With DFT (r2SCAN), we obtain for MoTi2 (C2/m) a volume of 16.3 Å³ per atom.
Calculations on P21 HfZrO4(001) [ferroelectric hafnia (100)] on P42/mnm MnF2(100), fit 2 with r2SCAN+rVV10 with HSE06 band edges yield a valence offset (film less substrate) of -1.55 eV and a conduction offset (film less substrate) of -0.647 eV.
With hybrid DFT (HSE06), we obtain for MnTa2 (P21/m) a lowest optical phonon at the zone centre (negative if imaginary) of 76.44 cm⁻¹.
With rigid-ion Morse (force field), we obtain for GeO6SnTi (P312) a lowest optical phonon at the zone centre (negative if imaginary) of 191.2 cm⁻¹.
Calculations on YPt4Al (Cmmm) with DFT (r2SCAN) yield a plasma frequency of 4.66 eV, a rms Fermi velocity of 6.92 ×10⁵ m/s, a resistivity times mean free path of 16.7 ×10⁻¹⁶ Ω m², a lowest plasma frequency of 3.96 eV, a highest plasma frequency of 5.35 eV and a resistivity times mean free path along best axis of 13.3 ×10⁻¹⁶ Ω m².
Calculations on Ag2HgSiSe4 (I-42m) with r2SCAN+rVV10 yield a density of 6.21 g/cm³.
With DFT (r2SCAN), we obtain for IrMoRh4 (Cmmm) an elastic constant (C11) of 459 GPa, an elastic constant (C12) of 211 GPa, an elastic constant (C13) of 214 GPa, an elastic constant (C22) of 465 GPa, an elastic constant (C23) of 200 GPa and an elastic constant (C33) of 465 GPa.
With r2SCAN+rVV10, we obtain for BrHRb2S (P21/m) a hole mass (along b) of 2.8 m_e, a hole mass (at 20° from the normal to the bc plane) of 12 m_e and a hole mass (at 20° from c) of 18 m_e.
With r2SCAN on a learned potential's paths, we obtain for migration of the germanium interstitial in half-Heusler GePtTi (F-43m) (path: the easiest) a migration barrier of 1.09 eV.
With DFT (PBEsol), we obtain for Ge2N2O (Cmc21) (+2% [010] uniaxial strain) a static dielectric constant of 7.6.
Calculations on AgSbTe (C2/m) with r2SCAN+rVV10 yield a states at Fermi level with spin-orbit coupling of 0.20 per eV per atom.
Calculations on C11H19N3O6 (P-1) with hybrid DFT (HSE06) yield a calculated band gap of 4.68 eV.
Calculations on F6Ge2Zn (C2/c) with r2SCAN+rVV10 yield a quadrupole coupling size (Ge) of 100 MHz and a highest NQR line (Ge) of 16.5 MHz.
With DFT (PBEsol), we obtain for a (100) film of CuAsSe2 (about 8 Å thick (on the ordered crystal's own axes), with Bi for the outermost As) a mean distance to the nearest neighbour of 2.393 Å, a height between the outermost atoms of 6.220 Å and a distance from a replaced site to the nearest atom of the rest of the film of 2.627 Å.
With DFT (r2SCAN), we obtain for Nb2NiRuSn2 (I-42d) a field gradient Vzz (Sn) of 2.93 ×10²¹ V/m² and a field gradient's asymmetry (Sn) of 0.98.
With r2SCAN+rVV10, we obtain for BaBiPtSb (Cmcm) a resistivity times mean free path along worst axis of 60.6 ×10⁻¹⁶ Ω m².
With r2SCAN+rVV10 shifted to the HSE06 gap, we obtain for AlCsP2Se7 (C2) a calculated onset above band gap of 0.06 eV, an onset of direct absorption at 10 per μm of 2.86 eV, a direct absorption at 589 nm of 0.00 per μm and an efficiency of an ideal solar cell 0.5 μm thick by direct absorption of 11.8 %.
Calculations on Ba4Cd3Gd2S10 (Cmc21) with r2SCAN+rVV10 yield a mean Bader charge (Ba) of 1.49 e, a mean Bader charge (Gd) of 1.93 e, a mean Bader charge (Cd) of 0.88 e and a mean Bader charge (S) of -1.25 e.
With DFT (r2SCAN), we obtain for As2EuMg2 (P-3m1) ((0001) in-plane biaxial strain of -0.5%) (remark: without LO-TO splitting) a highest zone-center phonon of 278 cm⁻¹.
With DFT (r2SCAN), we obtain for Pt5Si2Y (Immm) a mean Bader basin volume (Y) of 14.8 Å³, a mean Bader basin volume (Pt) of 19.8 Å³ and a mean Bader basin volume (Si) of 8.9 Å³.
With r2SCAN with spin–orbit coupling, we obtain for Bi2CaO6Ti (R3) a valence spin splitting of 28 meV and a conduction spin splitting of 400 meV.
Calculations on ordered Ba0.2Ca0.8Ag (P4/mmm) with DFT (r2SCAN) yield a resistivity times mean free path along worst axis of 18.5 ×10⁻¹⁶ Ω m².
Calculations on F11Nb2Sn (Ibam) with DFT (r2SCAN) yield a field gradient Vzz (Sn) of -1.39 ×10²¹ V/m², a field gradient's asymmetry (Sn) of 0.18, a field gradient Vzz (Nb) of -8.04 ×10²¹ V/m², a field gradient's asymmetry (Nb) of 0.89, a quadrupole coupling size (Nb) of 62.2 MHz and a highest NQR line (Nb) of 9.67 MHz.
Calculations on RhSnY2 (P4/mmm) with DFT (r2SCAN) yield a volume of 23.3 Å³ per atom.
With r2SCAN+U, we obtain for BaHgNiF6 (P-31c) a field gradient Vzz (Ba) of -2.95 ×10²¹ V/m², a field gradient's asymmetry (Ba) of 0.00, a quadrupole coupling size (Ba) of 16.8 MHz, a highest NQR line (Ba) of 8.42 MHz and a field gradient's asymmetry (Ni) of 0.00.
Calculations on AgBiP2Se6 (R-3) with hybrid DFT (HSE06) yield a calculated least direct gap of 2.06 eV, a calculated band gap with spin-orbit coupling of 1.59 eV and a calculated least direct gap with spin-orbit coupling of 1.59 eV. As measured, it has a smallest direct gap of 1.67 eV (at 20 K, by thermoreflectance, on a thin flake) and a band gap of 1.6 eV (an indirect gap, at 20 K, by optical transmission, on a thin flake).
Calculations on NiRuW2 (P4/mmm) with HSEsol yield a density of states within about 0.4 eV of the Fermi level of 0.426 states/eV per atom.
With DFT (PBEsol), we obtain for ordered GaAs0.8Sb0.2 (Imm2) (remark: doubtful: the gap is so narrow that the bands may be crossed or inverted) a calculated band gap of 0.04 eV.
With DFT (r2SCAN), we obtain for W7Ir (Pm-3) a volume of 15.8 Å³ per atom.
Calculations on Ba2Cu3O6Tm (P4/mmm) with DFT (r2SCAN) (remark: without LO-TO splitting) yield a highest zone-center phonon of 630 cm⁻¹.
Calculations on amorphous Zr93Y7 oxide with r2SCAN+rVV10 (remark: a learned potential made the glass; this method failed its lab check; its conductivities tend to be low) yield a Allen-Feldman thermal conductivity (100 K) of 0.514 W/(m K), a Allen-Feldman thermal conductivity (150 K) of 0.735 W/(m K), a Allen-Feldman thermal conductivity (200 K) of 0.891 W/(m K), a Allen-Feldman thermal conductivity (250 K) of 0.998 W/(m K), a Allen-Feldman thermal conductivity (400 K) of 1.16 W/(m K) and a Allen-Feldman thermal conductivity (500 K) of 1.21 W/(m K).
With DFT (r2SCAN), we obtain for AsIn3NP (Imm2) a formation energy of -0.14 eV per atom.